HSE06@PBE predicts that MgS (P63mc) (-1% uniaxial strain along [1-100]) has a computed lowest direct bandgap of 4.390 eV.
PBEsol+SOC gives GaAlN2 (R3m) (at 4.5 GPa) a computed lowest direct bandgap of 2.905 eV.
HSE06@PBE gives Al2 As3 In1 (P3m1) (lattice fixed to that of GaAl<sub>2</sub>As<sub>3</sub>) a computed lowest direct bandgap of 2.076 eV.
PBE0 gives Ge1 Si2 (P3m1) a computed lowest direct bandgap of 2.643 eV.
hybrid DFT (HSE06) gives Al2 Bi1 La1 O6 (P-3m1) a computed lowest direct bandgap of 3.771 eV.
rev-vdW-DF2 predicts that GaAlO3 (R3m) (+1.5% biaxial strain in the (0001) plane, other dimensions held) has a computed lowest direct bandgap of 1.761 eV. In experiments on GaAlO3 (alloy, R-3c), the band gap is 6.45 eV (film, XPS energy-loss onset).
GLLB-SC predicts that SiMoN2F4 (Amm2) has a computed lowest direct bandgap of 4.000 eV.
LDA (VWN) predicts that a 2D form of tin(IV) sulfide (bilayer, parallel stacking, S over Sn) has a computed lowest direct bandgap of 1.389 eV.
r2SCAN0+SOC predicts that Zn2SeTe (R3m) has a computed lowest direct bandgap of 2.075 eV. In the lab, ZnSe0.5Te0.5 (alloy, F-43m) shows a band gap of 2.12 eV.
DFT (PBE) gives Cd2SnO4 (Pbam) a computed lowest direct bandgap of 0.438 eV.
GW (G₀W₀@PBEsol) predicts that MgAgAs-type TiPtGe (under 3 GPa pressure) has a computed lowest direct bandgap of 2.263 eV.
DFT (PBE) predicts that ordered Sc<sub>0.5</sub>Al<sub>0.5</sub>N (R3m) has a computed lowest direct bandgap of 3.198 eV.